## cubic Ce4Sb3 in No. 220, 121Sb Mössbauer spectrum
r²SCAN+rVV10 results
isomer shift (IS) at the Sb site relative to InSb: 1.31 mm/s
Sb quadrupole coupling constant: -2.72 mm/s
Vzz(Sb): 6.19 ×10²¹ V/m²
(Vxx − Vyy)/Vzz at the Sb site: 0.00

## tetragonal IrY2Si2 in No. 127
DFT-r2SCAN results
unscreened intraband plasma energy: 3.18 eV
unscreened plasma energy (minimum over polarisation directions): 3.13 eV
lowest plasmon frequency: 17.11 eV
solar energy absorption of an opaque layer: 55 %
visible light transmission (VLT) through a 10 nm film: 30 %
hyperbolic window width: 0.00 eV

## Ni2In in Pnma, +1.5% uniaxial strain along [001]
PET-MAD-S 1.6 (machine-learned potential) results
volume per atom: 13.6 Å^3/atom
lab value: unstrained Ni2In (P63/mmc): volume 13.56 Å³/atom (diffraction)

## monoclinic C8H8Cl2CuN4O8 in No. 15
r²SCAN+rVV10 results
modulus of rigidity (G): 14.6 GPa
modulus of elasticity in tension: 37.7 GPa
Poisson's coefficient ν: 0.29
mass per unit volume: 2.20 g cm⁻³
incompressibility K: 23.5 GPa
Ranganathan–Ostoja-Starzewski anisotropy index: 2.8